Simulation summary

TiSe2 [P63mc] by r²SCAN+D3(BJ) → volume 22.2 Å³/atom; vs expt.: TiSe2 (P-3m1): volume = 21.80 Å³/atom (diffraction)
Hf1 N4 Zr2 [I$\bar{4}$2d, #122] by r2SCAN meta-GGA → volume 11.0 Å³/atom
ordered KFeAl$_{0.5}$Ga$_{0.5}$H$_{6}$ [C2, #5], +1.5% isotropic strain within the (001) plane by DFT (PBEsol) → volume 10.5 Å³/atom
GaAlP2 [Cm] by HSE06 hybrid DFT → volume 20.5 Å³/atom
B10 F2 Li3 V4 [R$\bar{3}$m, #166] by DFT (PBEsol) → volume 8.1 Å³/atom
La2 Lu2 O1 Si2 [I4/mmm, #139] by DFT (PBEsol) → volume 22.3 Å³/atom
ZnAuSb [P63mc], -3% biaxial strain in the (0001) plane by DFT (PBEsol) → volume 20.8 Å³/atom
Co1 Ir1 La1 [C2/m, #12] by r2SCAN meta-GGA → volume 18.1 Å³/atom
Al3 Br12 La1 [P3$_{1}$21, #152] by r²SCAN+rVV10 → volume 35.4 Å³/atom
Rb2SnCl6 [P-3m1] by DFT-LDA → volume 26.0 Å³/atom; vs expt.: Rb2SnCl6 (Fm-3m): volume = 28.94 Å³/atom (diffraction)
Co3 Mg1 Mn1 O8 [C2, #5] by r²SCAN+U → volume 10.2 Å³/atom
La1 Ni5 O20 Sr9 [Cmmm, #65] by r2SCAN meta-GGA → volume 12.7 Å³/atom
CrV2NbN4 [R3m] by DFT (PBEsol) → volume 9.0 Å³/atom
Ir1 Ni2 Zn1 [Cm, #8] by r2SCAN meta-GGA → volume 12.1 Å³/atom
Li1 Ru3 Y2 [R$\bar{3}$m, #166] by DFT (PBEsol) → volume 17.1 Å³/atom
B1 In2 La1 Ni2 [P4/mmm, #123] by HSE06 hybrid DFT → volume 17.5 Å³/atom
In1 O7 Pb2 Y1 [Imma, #74] by r²SCAN+rVV10 → volume 13.4 Å³/atom
B2 PtAl by SCAN → volume 13.9 Å³/atom
Ir1 Mo3 [P2/m, #10] by PET-OMat-S (machine-learned potential) → volume 15.5 Å³/atom
Cu2 Se2 Si1 Te2 Zn1 [Fmm2, #42] by vdW-DF3-opt2 → volume 24.0 Å³/atom
Ag2 Cr2 Se6 Ti1 [P$\bar{3}$1m, #162] by MACE-MPA-0 (machine-learned potential) → volume 21.4 Å³/atom
MgS2 [Pa-3] by HSE06 hybrid DFT → volume 18.8 Å³/atom
C3 O6 Rh1 [R$\bar{3}$, #148], ISPIN = 1 by r²SCAN+rVV10 → volume 14.8 Å³/atom
Bi4 S2 Se1 [R$\bar{3}$m, #166] by r²SCAN+rVV10 → volume 29.1 Å³/atom
Li11Ni5Ge4O17F3 [P-1] by r2SCAN meta-GGA → volume 8.5 Å³/atom
Hg1 Pd5 [Cmmm, #65] by DFT-LDA → volume 15.0 Å³/atom
Ca1 Hf1 Ir2 [P4/mmm, #123] by r2SCAN meta-GGA → volume 18.5 Å³/atom
In5PSb4 [R3m], +3% biaxial strain in the (0001) plane by r2SCAN meta-GGA → volume 34.7 Å³/atom
In2 Mg6 Rh1 [P$\bar{6}$2m, #189] by r2SCAN meta-GGA → volume 20.7 Å³/atom
Li3 O8 Pt1 Sc3 [R$\bar{3}$m, #166] by r2SCAN meta-GGA → volume 10.7 Å³/atom
Er1 Li3 Pm2 S6 [C2/m, #12] by r2SCAN meta-GGA → volume 21.2 Å³/atom
At2 Cd1 [R$\bar{3}$m, #166] by HSE06+D3 → volume 39.8 Å³/atom